Computed values

compound, symmetry, case, method, remark, result, lab value
tetragonal CaCuMg30O32, "P4/mmm, no. 123", at 300 kelvin, r2SCAN, -, lattice thermal conductivity (a) 25 W/(m K); lattice thermal conductivity (b) 25 W/(m K); lattice thermal conductivity (c) 27 W/(m K), -
purple plague (AuAl2), "Fm-3m, no. 225", at 600 kelvin, r2SCAN, "metallic, and in good metals electrons carry most of the heat; by r2SCAN, their part is 120 W/(m K) at 300 K; the lattice part leaves out scattering by electrons, so may be too high", lattice thermal conductivity 11 W/(m K); isotopically pure lattice thermal conductivity 11 W/(m K); lattice thermal conductivity in 100 nm grains 7.1 W/(m K); lattice thermal diffusivity 4.7 mm²/s; isochoric heat capacity 2.24 MJ/(m³ K); heat capacity weighted anharmonic linewidth percent of frequency 1.4, -
triclinic Rb4PbO4, "P-1, no. 2", at 300 kelvin, r2SCAN, -, lattice thermal conductivity 0.82 W/(m K); isotopically pure lattice thermal conductivity 0.82 W/(m K); lattice thermal conductivity in 100 nm grains 0.72 W/(m K); lattice thermal diffusivity 0.51 mm²/s; isochoric heat capacity 1.61 MJ/(m³ K); heat capacity weighted anharmonic linewidth percent of frequency 7.5, -
orthorhombic BiCuS2, "Pnma, no. 62", at 300 kelvin, r2SCAN+rVV10, -, lattice thermal conductivity 2.9 W/(m K); isotopically pure lattice thermal conductivity 2.9 W/(m K); lattice thermal conductivity in 100 nm grains 1.7 W/(m K); lattice thermal diffusivity 1.6 mm²/s; isochoric heat capacity 1.79 MJ/(m³ K); heat capacity weighted anharmonic linewidth percent of frequency 3.7, thermal conductivity = 0.5 W/(m K) (300 K)
phenakite-type Li2BeF4, -, at 600 kelvin, r2SCAN, -, lattice thermal conductivity 2.1 W/(m K); isotopically pure lattice thermal conductivity 2.1 W/(m K); lattice thermal conductivity in 100 nm grains 1.9 W/(m K); lattice thermal diffusivity 0.58 mm²/s; isochoric heat capacity 3.52 MJ/(m³ K); heat capacity weighted anharmonic linewidth percent of frequency 6.1, -
monoclinic NaMnO2, -, at 600 kelvin, r2SCAN+U, -, lattice thermal conductivity 6.5 W/(m K); isotopically pure lattice thermal conductivity 6.5 W/(m K); lattice thermal conductivity in 100 nm grains 5.6 W/(m K); lattice thermal diffusivity 1.8 mm²/s; isochoric heat capacity 3.60 MJ/(m³ K); heat capacity weighted anharmonic linewidth percent of frequency 5.8, -
MgB2O4, C2/c, at 300 K, r2SCAN, -, lattice thermal conductivity 21 W/(m K); isotopically pure lattice thermal conductivity 22 W/(m K); lattice thermal conductivity in 100 nm grains 14 W/(m K); lattice thermal diffusivity 7.5 mm²/s; isochoric heat capacity 2.81 MJ/(m³ K); heat capacity weighted anharmonic linewidth percent of frequency 0.88, -
monoclinic CuGaTeS, "Cc, no. 9", at 300 kelvin, r2SCAN, -, lattice thermal conductivity (a) 8.0 W/(m K); lattice thermal conductivity (b) 7.1 W/(m K); lattice thermal conductivity (c) 8.6 W/(m K), -
monoclinic Ca2Ti3O8, "C2/m, no. 12", at 300 kelvin, r2SCAN, -, lattice thermal conductivity (a) 2.9 W/(m K); lattice thermal conductivity (b) 3.0 W/(m K); lattice thermal conductivity (c) 3.6 W/(m K), -
trigonal BaSrAg2P2, "P-3m1, no. 164", at 600 kelvin, r2SCAN+rVV10, -, lattice thermal conductivity 1.8 W/(m K); isotopically pure lattice thermal conductivity 1.8 W/(m K); lattice thermal conductivity in 100 nm grains 1.5 W/(m K); lattice thermal diffusivity 1.1 mm²/s; isochoric heat capacity 1.69 MJ/(m³ K); heat capacity weighted anharmonic linewidth percent of frequency 3.0, -
MnFeSiO4, Pnma, at 300 K, r2SCAN+U, -, lattice thermal conductivity 3.8 W/(m K); isotopically pure lattice thermal conductivity 3.8 W/(m K); lattice thermal conductivity in 100 nm grains 3.1 W/(m K); lattice thermal diffusivity 1.4 mm²/s; isochoric heat capacity 2.66 MJ/(m³ K); heat capacity weighted anharmonic linewidth percent of frequency 3.2, -
trigonal BiMgIO6, "P312, no. 149", at 600 kelvin, r2SCAN, -, lattice thermal conductivity (a) 2.7 W/(m K); lattice thermal conductivity (b) 2.7 W/(m K); lattice thermal conductivity (c) 2.4 W/(m K), -
monoclinic MgMnGe2O6, "C2/c, no. 15", at 600 kelvin, r2SCAN+U, -, lattice thermal conductivity 3.8 W/(m K); isotopically pure lattice thermal conductivity 3.8 W/(m K); lattice thermal conductivity in 100 nm grains 3.0 W/(m K); lattice thermal diffusivity 1.1 mm²/s; isochoric heat capacity 3.32 MJ/(m³ K); heat capacity weighted anharmonic linewidth percent of frequency 3.4, -
tetragonal BaSr2Fe2O6, "I4/mmm, no. 139", at 300 kelvin, r2SCAN+U, -, lattice thermal conductivity 4.3 W/(m K); isotopically pure lattice thermal conductivity 4.3 W/(m K); lattice thermal conductivity in 100 nm grains 3.3 W/(m K); lattice thermal diffusivity 1.8 mm²/s; isochoric heat capacity 2.40 MJ/(m³ K); heat capacity weighted anharmonic linewidth percent of frequency 3.4, -
orthorhombic BaAl2S4, "Cccm, no. 66", at 300 kelvin, r2SCAN+rVV10, -, lattice thermal conductivity (a) 9.2 W/(m K); lattice thermal conductivity (b) 2.9 W/(m K); lattice thermal conductivity (c) 2.7 W/(m K), -
orthorhombic YScS3, "Pnma, no. 62", at 600 kelvin, r2SCAN, -, lattice thermal conductivity 1.3 W/(m K); isotopically pure lattice thermal conductivity 1.3 W/(m K); lattice thermal conductivity in 100 nm grains 1.2 W/(m K); lattice thermal diffusivity 0.67 mm²/s; isochoric heat capacity 1.90 MJ/(m³ K); heat capacity weighted anharmonic linewidth percent of frequency 5.3, -
rhombohedral Sr3GdRhO6, "R-3c, no. 167", at 600 kelvin, r2SCAN, -, lattice thermal conductivity (a) 2.1 W/(m K); lattice thermal conductivity (b) 2.1 W/(m K); lattice thermal conductivity (c) 3.5 W/(m K), -
rhombohedral NaBa3NbO6, "R-3c, no. 167", at 300 kelvin, r2SCAN, -, lattice thermal conductivity 3.2 W/(m K); isotopically pure lattice thermal conductivity 3.2 W/(m K); lattice thermal conductivity in 100 nm grains 2.2 W/(m K); lattice thermal diffusivity 1.5 mm²/s; isochoric heat capacity 2.14 MJ/(m³ K); heat capacity weighted anharmonic linewidth percent of frequency 2.9, -
Ba2InAlTe5, Cmc21, at 300 K, r2SCAN+rVV10, -, lattice thermal conductivity 0.74 W/(m K); isotopically pure lattice thermal conductivity 0.74 W/(m K); lattice thermal conductivity in 100 nm grains 0.64 W/(m K); lattice thermal diffusivity 0.65 mm²/s; isochoric heat capacity 1.14 MJ/(m³ K); heat capacity weighted anharmonic linewidth percent of frequency 4.0, -
cubic Ba2ErSbO6, "Fm-3m, no. 225", at 600 kelvin, r2SCAN, -, lattice thermal conductivity 2.5 W/(m K); isotopically pure lattice thermal conductivity 2.5 W/(m K); lattice thermal conductivity in 100 nm grains 2.2 W/(m K); lattice thermal diffusivity 0.96 mm²/s; isochoric heat capacity 2.65 MJ/(m³ K); heat capacity weighted anharmonic linewidth percent of frequency 4.8, -
Ba2FeTaO6, Fm-3m, at 300 K, r2SCAN+U, -, lattice thermal conductivity 7.0 W/(m K); isotopically pure lattice thermal conductivity 7.1 W/(m K); lattice thermal conductivity in 100 nm grains 5.1 W/(m K); lattice thermal diffusivity 2.8 mm²/s; isochoric heat capacity 2.55 MJ/(m³ K); heat capacity weighted anharmonic linewidth percent of frequency 2.1, -
orthorhombic Ge2ON2, "Cmc21, no. 36", at 300 kelvin, r2SCAN, -, lattice thermal conductivity (a) 32 W/(m K); lattice thermal conductivity (b) 46 W/(m K); lattice thermal conductivity (c) 50 W/(m K), -
Ag2Mn2AlS6, C2/m, at 300 K, r2SCAN, "metallic, and in good metals electrons carry most of the heat; the lattice part leaves out scattering by electrons, so may be too high", lattice thermal conductivity (a) 1.4 W/(m K); lattice thermal conductivity (b) 1.6 W/(m K); lattice thermal conductivity (c) 0.64 W/(m K), -
TbBS3, Pna21, at 600 K, r2SCAN, -, lattice thermal conductivity 1.1 W/(m K); isotopically pure lattice thermal conductivity 1.1 W/(m K); lattice thermal conductivity in 100 nm grains 0.92 W/(m K); lattice thermal diffusivity 0.55 mm²/s; isochoric heat capacity 2.01 MJ/(m³ K); heat capacity weighted anharmonic linewidth percent of frequency 4.6, -
CuAl5S8, F-43m, at 600 K, r2SCAN, -, lattice thermal conductivity 3.8 W/(m K); isotopically pure lattice thermal conductivity 3.8 W/(m K); lattice thermal conductivity in 100 nm grains 2.6 W/(m K); lattice thermal diffusivity 1.7 mm²/s; isochoric heat capacity 2.26 MJ/(m³ K); heat capacity weighted anharmonic linewidth percent of frequency 3.6, -
orthorhombic Li4TaN3, "Ibca, no. 73", at 600 kelvin, r2SCAN, -, lattice thermal conductivity (a) 3.5 W/(m K); lattice thermal conductivity (b) 3.2 W/(m K); lattice thermal conductivity (c) 3.1 W/(m K), -
trigonal MgRu2O6, "P321, no. 150", at 300 kelvin, r2SCAN, -, lattice thermal conductivity 18 W/(m K); isotopically pure lattice thermal conductivity 19 W/(m K); lattice thermal conductivity in 100 nm grains 8.8 W/(m K); lattice thermal diffusivity 6.0 mm²/s; isochoric heat capacity 2.99 MJ/(m³ K); heat capacity weighted anharmonic linewidth percent of frequency 0.95, -
PbFCl-type HoSF, -, at 600 kelvin, r2SCAN, -, lattice thermal conductivity (a) 2.7 W/(m K); lattice thermal conductivity (b) 2.7 W/(m K); lattice thermal conductivity (c) 2.1 W/(m K), -
monoclinic TlErP2Se6, "P21, no. 4", at 600 kelvin, r2SCAN+rVV10, -, lattice thermal conductivity 0.41 W/(m K); isotopically pure lattice thermal conductivity 0.41 W/(m K); lattice thermal conductivity in 100 nm grains 0.36 W/(m K); lattice thermal diffusivity 0.26 mm²/s; isochoric heat capacity 1.58 MJ/(m³ K); heat capacity weighted anharmonic linewidth percent of frequency 5.2, -
monoclinic Mg2ZnTe3, "Cc, no. 9", at 300 kelvin, r2SCAN+rVV10, -, lattice thermal conductivity 10 W/(m K); isotopically pure lattice thermal conductivity 10 W/(m K); lattice thermal conductivity in 100 nm grains 3.9 W/(m K); lattice thermal diffusivity 8.0 mm²/s; isochoric heat capacity 1.24 MJ/(m³ K); heat capacity weighted anharmonic linewidth percent of frequency 0.96, -
monoclinic CuSeO3, "P21/c, no. 14", at 300 kelvin, r2SCAN+rVV10, -, lattice thermal conductivity (a) 4.3 W/(m K); lattice thermal conductivity (b) 4.4 W/(m K); lattice thermal conductivity (c) 6.5 W/(m K), -
MnFe4SiB2, I4/mcm, at 300 K, r2SCAN, "metallic, and in good metals electrons carry most of the heat; the lattice part leaves out scattering by electrons, so may be too high", lattice thermal conductivity (a) 16 W/(m K); lattice thermal conductivity (b) 16 W/(m K); lattice thermal conductivity (c) 16 W/(m K), -